CoCsSbCl6 (space group P312, #149) / r²SCAN+U+rVV10 / volume 32.6 Å³/atom
CdMgSe2 (space group Cm, #8) / r²SCAN+rVV10 / mean phonon frequency (Mg) 250 cm-1 / mean phonon frequency (Cd) 100 cm-1 / mean phonon frequency (Se) 142 cm-1
As2OS2 (space group P1) / r²SCAN+rVV10 / shear modulus 13.1 GPa / Young's modulus 32.2 GPa / Poisson ratio 0.23 / density 3.70 g/cm³ / hydrostatic bulk modulus 17.9 GPa / universal anisotropy index 3.3
lautarite (CaI2O6) / r²SCAN / electrons per atom (filled shells, I 5p) 2.2 / band centre from the valence band top (filled shells, I 5p) -4.85 eV / electrons per atom (filled shells, O 2p) 5.0 / band centre from the valence band top (filled shells, O 2p) -2.11 eV
Ru3IrGe4 (space group R3, #146) / BEEF-vdW / density of states within about 0.2 eV of the Fermi level 0.690 states/eV per atom
Os3Nb (space group Pm-3m, #221) / r²SCAN / lowest optical phonon at the zone centre (negative if imaginary) 121.2 cm⁻¹
AgMnO4 (space group P21/c) / HSE06 with spin–orbit coupling / undoped Seebeck coefficient (best conducting, 900 K) 224 μV/K / undoped Seebeck coefficient (third, 900 K) 478 μV/K
MgIn2S4 (space group P63mc), -0.5% uniaxial strain along [1-100] / r²SCAN+D3(BJ) / volume 23.3 Å³/atom; vs observed: unstrained MgIn2S4 (Fd-3m): volume 21.80 Å³/atom (diffraction)
hexagonal Be3N2, (0001) biaxial strain, ε = -1.5% / GGA-PBEsol / mean electron effective mass 0.34 m_e
amorphous Y44Si36Al14Ti6 oxynitride with 16% N / a learned potential / density 3.956 g/cm³ / number density 76.251 atoms/nm³ / mean coordination of the cations 5.239
vacancy-ordered double perovskite SnCs2Cl6 (space group Fm-3m, #225) / r²SCAN+rVV10 / gap slope with pressure -101 meV/GPa / calculated gap slope with log volume 1.56 eV / calculated least direct gap slope with log volume 1.56 eV / hydrostatic bulk modulus 15.5 GPa
AlGaNP (space group Pmc2_1, #26), (110) surface, d_slab = 12.1 Å / GGA-PBEsol / calculated band gap 1.15 eV
ZrNiPr2O6 (space group P2_1/c, #14) / r²SCAN+U / volume 13.0 Å³/atom
Bi2O3 (space group P-42_1c, #114), (001) biaxial strain, ε = +0.5% / MVS / calculated band gap 2.33 eV; vs observed: unstrained Bi2O3 (β, P-421c): band gap 2.58 eV (indirect)
Fe6AlGe2 (space group P-62m) / r²SCAN (remark: doubtful) / volume 12.6 Å³/atom
In4Ir4Sr3 (space group I-43m, #217) / r²SCAN / interband ε2 (3 eV) 10 / interband ε2 (5 eV) 5.4
La6P2Te3S (space group C2/m, #12) / r²SCAN+rVV10 / electrons per atom (filled shells, La 5d) 2.1 / electrons per atom (filled shells, La 4f) 0.2 / band centre from the Fermi level (filled shells, La 4f) -2.30 eV / electrons per atom (filled shells, P 3p) 3.7 / band centre from the Fermi level (filled shells, P 3p) -2.69 eV / electrons per atom (filled shells, Te 5s) 1.6
Pr4Ga2O9 (space group P21/c), self-trapped electron / r²SCAN / trapping energy 0.32 eV / level below conduction band 2.05 eV / distortion energy 1.73 eV
NbZrC2 (space group R-3m, #166) / r²SCAN / quadrupole coupling size (Nb) 18.3 MHz / highest NQR line (Nb) 3.05 MHz / field gradient Vzz (C) -0.11 ×10²¹ V/m² / field gradient's asymmetry (C) 0.00
W5NbTa2 (space group P-4m2, #115) / SevenNet-l3i5 (machine-learned potential) / lowest optical phonon at the zone centre (negative if imaginary) 103.1 cm⁻¹
Zr7Ca2O16 (space group R-3, #148), (0001) surface, outermost layer 3 O, subsurface 3 Zr / r²SCAN / calculated gap at face 4.23 eV
Mg2SrAs2 (space group P-3m1, #164), (10-11) surface, d_slab = 6.8 Å / BEEF-vdW / surface energy 0.54 J/m2
Cr3Te4 (space group R-3, #148) / r²SCAN / shear modulus (Hill average) 16.76 GPa / Young's modulus (Hill average) 44.52 GPa / elastic constant C11 72.57 GPa / elastic constant C12 26.05 GPa / elastic constant C13 35.82 GPa / elastic constant C33 50.50 GPa
PtSTe/ZrSeS bilayer / r²SCAN+rVV10 with HSE06 band edges (remark: unreliable, as it has next to no gap) / electron barrier from the lower sheet into the upper 0.920 eV